DFT results

K2MnPdCl6 (P4/m, tetragonal) / r²SCAN+U / ρ: 3.08 g/cm^3 / E_compound − E_competing phases: 30 meV/atom
Sr2Hf2Ta2O11 (P21/c, monoclinic) / HSE06 / volume: 12.7 Å³ per atom
Th3N4 (R-3m, rhombohedral) / r²SCAN+rVV10 / volume: 16.8 Å³ per atom; vs expt.: volume = 16.96 Å³/atom (diffraction)
1T-TaSe2 (P-3m1, trigonal), under 2 GPa / PBE+D3(BJ) / calculated band gap: 0.00 eV; vs expt.: TaSe2 (phase not stated) at ambient pressure: band gap = 0 eV (a metal, no gap)
LiBaAuSnAs (P4/nmm, tetragonal) / PBE / magnetization M: 0.00 Bohr magnetons per atom
Nb3Mo4N5 (P-6m2, hexagonal) / r²SCAN / elastic shear modulus: 154.8 GPa / Young's modulus of elasticity: 401 GPa
CdI3 (Pmmn, orthorhombic) / r²SCAN+D4 / width of the transparency window above the lowest plasmon: 1.53 eV / hyperbolic bandwidth: 1.81 eV / C* value in CIELAB colour space: 56 / CIELAB L*: 50 / redness (a*): 47 / yellowness (b*): 30
BaGeO3 (P63mc), no spin / r²SCAN+U+rVV10 / calculated band gap: 4.55 eV
LaTe3 (Cmcm) / optB86b-vdW / calculated band gap: 0.00 eV; vs expt.: band gap = 0 eV (a metal, no gap)
Mg2Pt (I4/mcm, tetragonal) / r²SCAN+rVV10 / E_form: -0.70 eV/atom; vs expt.: formation enthalpy = -195.6 kJ/mol (powder, 298 K, solution calorimetry in tin)
Cs4Pb9 (I4mm, tetragonal) / r²SCAN / ρ: 6.41 g/cm^3 / E_compound − E_competing phases: 17 meV/atom / cohesive energy of the solid: 2.48 eV/atom
Er(OH)3 (P63/m, hexagonal) / r²SCAN / ρ: 6.23 g/cm^3 / E_compound − E_competing phases: -7 meV/atom; vs expt.: density = 6.09 g/cm³ (single crystal, pycnometer)
RbWPN4 (P63, hexagonal) / HSE06 / calculated band gap: 3.46 eV
ZrO2 (P42/nmc, tetragonal), biaxially strained by +3% in the (001) plane, cell otherwise fixed / GW (G0W0@PBE) / calculated band gap: 4.96 eV; vs expt.: unstrained ZrO2 (tetragonal, P42/nmc): band gap = 5.8 eV
perovskite LuGaO3 (Pnma, orthorhombic) / r²SCAN / ρ: 9.12 g/cm^3 / E_compound − E_competing phases: 35 meV/atom / cohesive energy of the solid: 6.11 eV/atom; vs expt.: LuGaO3 (phase not stated): density = 8.8 g/cm³
ferroelectric NaNO2 / PBEsol / lowest zone-center optical phonon frequency (negative if imaginary): 129.0 cm-1